First-principles data

r2SCAN meta-GGA run on orthorhombic Na₂CdF₄ (Cmmm, no. 65) finished: formation energy from the elements = -2.69 eV atom⁻¹
GGA-PBEsol run on MgPd2Sn2 (P-3m1) finished: V/N = 19.4 A^3/atom
GGA-PBEsol run on trigonal LiCu₂ (P-3m1, no. 164) finished: bulk resistivity at room temperature = 4.1 uOhm cm
r2SCAN+rVV10 run on orthorhombic LaSiSb (Cmcm, no. 63) finished: ρ = 6.03 g/cm^3, E_hull (compound itself excluded from the hull) = 168 meV atom⁻¹, cohesive energy Ec = 4.79 eV atom⁻¹, Fermi-level density of states = 0.31 per eV per atom
Boltzmann equation in r2SCAN run on tetragonal LaPaN₂Se (P4mm, no. 99), temperature: 300 finished: isotropic average of the lattice thermal conductivity tensor at 300 K (Boltzmann transport, r2SCAN meta-GGA) = 11.07 W/(m K)
a calculation of effective masses (r2SCAN on HSE06's structure, without spin-orbit coupling) run on orthorhombic NaCuHfSe₃ (Cmcm, no. 63) finished: effective hole mass mh* along the direction of smallest mass = 0.22 m_e, largest principal effective mass of holes = 39.65 m_e, splitting between the top two valence bands at the VBM = 0.29 eV, smallest vertical gap to the next band up among states near the conduction band edge = 0.01 eV, minimum VB1–VB2 splitting over states near the VBM = 0.22 eV, larger of mean me* and mean mh* at the r²SCAN level = 0.55 m_e
VASP (PBEsol with hybrid band edges) run on Al-doped 4H-SiC (N_Al = 10^18.7 cm⁻³, T_growth = 1600 °C, anion share = 1) finished: common logarithm of the number of holes per cubic centimeter = 16.39, common logarithm of the compensating charge per cubic centimetre = 14.7, chemical potential excess over saturation = -0.497 eV
PET-OMAD-S (machine-learned potential) run on tetragonal TaTiWC₃ (I4mm, no. 107) finished: bulk modulus B0 = 299 GPa
PBEsol+DMFT at 600 K with a fixed double counting, paramagnetic run on tetragonal KCo₂S₂ (I4/mmm, no. 139), double counting: fixed, kelvin: 600 finished: computed paramagnetic-phase band gap from dynamical mean-field theory = 0.0 eV, mass enhancement m*/m from DFT+DMFT = 3.1, electronic specific heat coefficient γ per formula unit from dynamical mean-field theory = 76.7 mJ/(mol K²), largest long-time local moment (z component, paramagnetic DMFT) = 1.4 Bohr magnetons, largest DMFT instantaneous local moment m_inst along the spin quantisation axis = 1.85 Bohr magnetons
revPBE run on cubic LaZn (Pm-3m, no. 221) finished: V/N = 27.5 A^3/atom [experiment: volume 26.37 Å³/atom (diffraction)]
r2SCAN meta-GGA run on U9C3P2S4 (P-3m1) finished: ρ = 10.89 g/cm^3, cohesive energy Ec = 6.19 eV atom⁻¹, Fermi-level density of states = 0.97 per eV per atom
SevenNet-l3i5 (machine-learned potential) run on PbSO3 (Pnma), (001) surface, 13.5 Å film finished: surface formation energy = 0.19 J/m²
r2SCAN meta-GGA run on tetragonal BaNiRuSb₂ (P4/nmm, no. 129) finished: ρ = 7.52 g/cm^3, E_hull (compound itself excluded from the hull) = 46 meV atom⁻¹, cohesive energy Ec = 4.16 eV atom⁻¹, Fermi-level density of states = 0.67 per eV per atom
PBEsol+DMFT at 600 K run on cubic perovskite SrMnO₃, double counting: following, kelvin: 600 finished: minimum of the magnetic-ion character at the VBM and at the CBM (DMFT, 0 if gapless or if the gap is set by a wide band) = 60 %
r2SCAN, for the best-conducting or the mean polarisation run on tetragonal BaIn₈ (P4/mmm, no. 123) finished: lowest plasmon energy (best-conducting or mean polarization) = 10.71 eV
r2SCAN meta-GGA run on tetragonal ThPt₂Si₂ (P4/nmm, no. 129) finished: modulus of rigidity = 72 GPa, Young modulus = 192 GPa
GGA-PBEsol run on trigonal Al₂GaN₃ (P-3m1, no. 164) (remark: doubtful) finished: harmonic average of the effective mass of holes over crystal directions = 1.399 m_e
r2SCAN meta-GGA run on monoclinic MnCrVSe₃ (Cc, no. 9) finished: E_hull (compound itself excluded from the hull) = 52 meV atom⁻¹
HSE06 hybrid DFT run on zinc-blende InP (F-43m) finished: computed direct gap Eg^dir = 1.42 eV [experiment: band gap 1.3 eV (sphalerite)]
r2SCAN meta-GGA run on zinc-blende ZnSe (F-43m) finished: average electron effective mass = 0.13 m_e [experiment: electron mass 0.14 m_e (298 K)]
r2SCAN meta-GGA run on hexagonal Zr₃Bi (P6₃/mmc, no. 194) finished: ρ = 8.72 g/cm^3, cohesive energy Ec = 5.06 eV atom⁻¹, Fermi-level density of states = 1.281 per eV per atom
PET-OMAD-S (machine-learned potential) run on rhombohedral Al₂PN (R3m, no. 160) finished: V/N = 15.0 A^3/atom
r2SCAN meta-GGA run on trigonal Rb₂TiTaTe₆ (P-3m1, no. 164) finished: formation energy from the elements = -0.80 eV atom⁻¹
r2SCAN+rVV10 fit to orders run on monoclinic K₂AgFeBr₆ (P2₁/c, no. 14), transition: Néel finished: Weiss constant from a fit to ordered spin states = -264 K, magnon bandwidth W from a fit to the energies of magnetic configurations = 20 meV, magnon velocity vm by energy-mapping analysis = 15.5 km s⁻¹
GGA-PBE run on hexagonal Ti₃AlN (P6₃/mmc, no. 194) finished: formation energy from the elements = -0.88 eV atom⁻¹
rVV10 run on rhombohedral SnCdSSe (R3m, no. 160), atomically thin sheet, 1 monolayer finished: cleaving energy = 0.37 J/m²
r2SCAN+D4 run on orthorhombic BrCl (Cmcm, no. 63) finished: V/N = 29.3 A^3/atom
r2SCAN+rVV10 run on rhombohedral Pd₃Cd₂Se₂ (R-3m, no. 166) finished: net magnetization = 0.00 μB/atom
r2SCAN meta-GGA run on Zr2P (I4/mcm) finished: net magnetization = 0.00 μB/atom
r2SCAN meta-GGA run on rhombohedral MnMoN₂ (R3m, no. 160) finished: V/N = 10.0 A^3/atom
r2SCAN meta-GGA run on triclinic Li₃Fe₅O₈ (P1, no. 1) finished: ρ = 4.04 g/cm^3, E_hull (compound itself excluded from the hull) = 48 meV atom⁻¹, cohesive energy Ec = 4.93 eV atom⁻¹
HSE06 hybrid DFT run on tetragonal TlF₂ (P4/mmm, no. 123) finished: formation energy from the elements = -1.81 eV atom⁻¹